crystal & symmetry & case & functional & remark & result & lab value \\
\hline
Sr2Mg2P3 & C2/m & - & r2SCAN & without LO-TO splitting & maximum zone-center phonon frequency (no LO-TO splitting) 397 cm⁻¹ & - \\
BiSbSe2Te & R3m & 2D form, number of layers: 2 & r2SCAN+D3(BJ) & - & energy of cleavage 0.33 J/m^2 & - \\
Hf2CO2 & P-1 & - & r2SCAN+rVV10 & - & cell volume per atom 12.2 Å³ per atom & - \\
Co2NiPt8 & C2/m & - & r2SCAN & - & electric field gradient Vzz at Co -4.40 ×10²¹ V/m²; magnitude of e²qQ/h at the Co site 44.7 MHz; highest Co NQR frequency 9.57 MHz; electric field gradient Vzz at Ni -4.09 ×10²¹ V/m²; Ni quadrupolar asymmetry parameter ηQ 0.79 & - \\
Y6InP2Se3 & C2/m & - & r2SCAN & - & reflection dip wavelength λ_dip 500 nm; reflectance at the dip 26 % & - \\
Sb2OSe2 & C2/m & calculated at 300 K & r2SCAN+rVV10 & - & κ_lat 2.1 W/m-K; monoisotopic lattice thermal conductivity 2.2 W/m-K; lattice thermal conductivity at a crystallite size of 100 nm 1.7 W/m-K; phonon thermal diffusivity Dph 1.3 mm²/s; heat capacity at constant volume (Cv) 1.59 MJ/(m³ K); anharmonic phonon line width in % of frequency (heat-capacity-weighted average) 5.4 & - \\
SrMgAsCl & R3m & - & PBEsol & - & lowest zone-center optical phonon frequency (negative if imaginary) 94.19 cm⁻¹; mean electronic dielectric constant ε∞ 5.978; direction-averaged n(0) 2.445 & - \\
Pt14AuIn & Amm2 & - & r2SCAN & - & electric field gradient Vzz at In 3.71 ×10²¹ V/m²; In quadrupolar asymmetry parameter ηQ 0.58; magnitude of e²qQ/h at the In site 69.3 MHz; highest In NQR frequency 11.2 MHz & - \\
BaSrOTe & P4/nmm & superlattice with a 1 + 1 repeat & AM05 & doubtful: it includes the strain energy of another functional's geometry & formation energy per atom -2.19 eV atom⁻¹ & - \\
Hf2MnIn & P4/mmm & compare: mixture & PBEsol & - & volume calculated with the PBEsol functional 18.20 Å³ per atom; E_form at the PBEsol level -0.197 eV atom⁻¹; maximum atomic moment m_max at the PBEsol level 0.00 μ_B & - \\
ZnIn2SnSb4 & I-42m & - & r2SCANh & - & calculated energy gap 0.49 eV & - \\
TiPd6In & P4/mmm & - & PET-OMat-S (machine-learned potential) & - & bulk elastic modulus 154 GPa & - \\
Ba2YB18 & P4/mmm & - & r2SCAN & metallic, and in good metals electrons carry most of the heat & bulk modulus divided by modulus of rigidity 1.32; speed of sound (longitudinal) 8.82 km/s; transverse acoustic velocity 5.42 km/s; Debye sound velocity vD 5.98 km/s; T_Debye 810 K; κ_min 2.3 W/m-K & - \\
Lu2CdS4 thiospinel(110) surface & - & top layer a half layer of Lu, then S, from the bulk band edges & HSE06 & - & VBM depth below vacuum 5.91 eV & - \\
C4H14F6N2O6P2U2 & P2_1/c & - & r2SCAN+rVV10 & - & magnetic moment at the U site 1.65 μ_B & - \\
NaTlReCl6 & P-31c & - & r2SCAN+rVV10 & - & electric field gradient Vzz at Re -0.49 ×10²¹ V/m²; Re quadrupolar asymmetry parameter ηQ 0.29; magnitude of e²qQ/h at the Re site 22.8 MHz; highest Re NQR frequency 6.74 MHz; electric field gradient Vzz at Cl 15.2 ×10²¹ V/m²; Cl quadrupolar asymmetry parameter ηQ 0.18 & - \\
HgPSe2S & P-1 & - & r2SCAN+rVV10 & - & electric field gradient Vzz at P -2.70 ×10²¹ V/m²; P quadrupolar asymmetry parameter ηQ 0.31; electric field gradient Vzz at S 17.5 ×10²¹ V/m²; S quadrupolar asymmetry parameter ηQ 0.27; magnitude of e²qQ/h at the S site 29.3 MHz; highest S NQR frequency 14.8 MHz & - \\
CaAl & I4/mmm & - & r2SCAN & - & abs. cross section per particle volume (small sphere in water, 400–700 nm) 23 μm²/μm³; abs. cross section per particle volume (small sphere in water, 700–1350 nm) 4.8 μm²/μm³ & - \\
antiferrodistortive SrTiO3 & - & - & PBEsol & without LO-TO splitting & maximum zone-center phonon frequency (no LO-TO splitting) 820 cm⁻¹ & SrTiO3 (cubic perovskite, Pm-3m): highest zone-centre phonon = 544 cm⁻¹ (single crystal, 300 K, infrared ellipsometry) \\
Ca4PS2Br & P2/m & - & r2SCAN shifted to the HSE06 gap & - & long-wavelength refractive index 2.29; high-frequency dielectric constant 5.22; n at 589 nm 2.46; static electronic birefringence 0.052; double refraction for 589 nm light 0.146; direct-transition absorption onset at α = 1 × 10⁴ cm⁻¹ 1.88 eV & - \\
AuInAl & P4/nmm & - & r2SCAN, harmonic & - & lowest zone-centre optical mode frequency calculated with r2SCAN (negative if imaginary) 73 cm⁻¹; largest vibrational wavenumber at the Brillouin-zone centre (r2SCAN, LO shift omitted) 267 cm⁻¹; minimum r2SCAN phonon frequency at cell-doubling zone-boundary points (negative if imaginary) 44 cm⁻¹; r2SCAN most negative phonon frequency (0 if no imaginary modes) 0 cm⁻¹; highest r2SCAN phonon frequency 294 cm⁻¹; centre of gravity of the r²SCAN vibrational density of states 148 cm⁻¹ & - \\
ScAl(BO3)2 & R-3 & - & r2SCAN & - & magnetization M 0.00 μ_B/atom & - \\
YPdCuGe2 & I-4m2 & - & r2SCAN & - & magnitude of e²qQ/h at the Ge site 21.3 MHz; highest Ge NQR frequency 3.54 MHz & - \\
In3GaSb4 & I-42m & - & HSE06 & doubtful: it includes the strain energy of another functional's geometry & configurational energy (P-4m2 ordering taken as zero) -4.684 meV/atom & - \\